Computed values

compound; space group; method; cell volume per atom [A^3/atom]; lab value
cubic AlGeLi; F-43m; PET-OMAD-S (machine-learned potential); 17.6; volume = 17.81 Å³/atom (293 K, diffraction)
tetragonal CoCu₂O₂S₂Sr₂; I4/mmm; r2SCAN; 15.7; volume = 15.68 Å³/atom (diffraction)
Er2(SO4)3; Pbcn; r2SCAN; 15.8; volume = 16.20 Å³/atom (diffraction)
Ag2ZnTiTe4; I-4; SevenNet-l3i5 (machine-learned potential); 32.2; -